DFT results

Q: What does DFT-HSE06 give for Na3Cm2(BO3)3 (Amm2, no. 38)?
A: The theoretical smallest direct gap is 4.82 eV and the theoretical SOC-corrected band gap is 4.50 eV.

Task: estimate the DFT-HSE06 result for C12H7Br2N (P2_1, no. 4).
Answer: theoretical smallest direct gap 3.67 eV and theoretical SOC-corrected band gap 3.61 eV

Task: estimate the DFT-HSE06 result for Li7MnN4 (P42/nmc).
Answer: theoretical smallest direct gap 2.51 eV

Q: What does DFT-HSE06 give for Cs2Pb2PoCO3F2 (P3m1, no. 156)?
A: The theoretical smallest direct gap is 1.59 eV.

Q: What does DFT-r2SCAN give for strontium silver oxide (SrAg2O2) (I4_1/amd, no. 141)?
A: The theoretical smallest direct gap is 1.79 eV.

Q: What does DFT-HSE06 give for C10H11Cl2N3Pd (P-1, no. 2)?
A: The theoretical smallest direct gap is 4.17 eV and the theoretical SOC-corrected band gap is 4.13 eV.

Task: estimate the DFT-HSE06 result for ZnHgGe2P4 (I-42m, no. 121).
Answer: theoretical smallest direct gap 0.59 eV, theoretical SOC-corrected band gap 0.56 eV, D_calc 5.24 g/cm3 and E_hull (compound itself excluded from the hull) 53 meV/atom

Task: estimate the DFT-HSE06 result for cubic perovskite NpBaO3.
Answer: theoretical smallest direct gap 3.27 eV

Task: estimate the DFT-r2SCAN result for potassium silver yttrium fluoride (KAg2YF6) (R3, no. 146).
Answer: theoretical smallest direct gap 2.76 eV

Q: What does DFT-HSE06 give for silver nickel fluoride (AgNiF4) (P2_1/c, no. 14)?
A: The theoretical smallest direct gap is 2.23 eV.

Task: estimate the DFT-HSE06 result for CaTe2O5 (P2_1/c, no. 14).
Answer: theoretical smallest direct gap 4.71 eV

Task: estimate the DFT-HSE06 result for Na4RuN3 (Cc).
Answer: theoretical smallest direct gap 1.81 eV

Task: estimate the DFT-HSE06 result for strontium magnesium silicide (SrMgSi) (Pnma, no. 62).
Answer: theoretical smallest direct gap 0.39 eV, theoretical SOC-corrected band gap 0.35 eV and theoretical minimum direct band gap with spin-orbit coupling 0.37 eV

Task: estimate the r²SCAN+rVV10 result for cesium rubidium copper sulfide (CsRbCu2S2) (P2_1/m, no. 11).
Answer: theoretical smallest direct gap 1.72 eV

Q: What does DFT-HSE06 give for ZnCu2GeTeS3 (Cm, no. 8)?
A: The theoretical smallest direct gap is 1.17 eV and the theoretical SOC-corrected band gap is 1.15 eV.

Task: estimate the DFT-HSE06 result for PbAg2GeS4 (Ama2, no. 40).
Answer: theoretical smallest direct gap 2.34 eV and theoretical SOC-corrected band gap 1.85 eV
In the lab, it shows a band gap of 1.82 eV (absorption onset).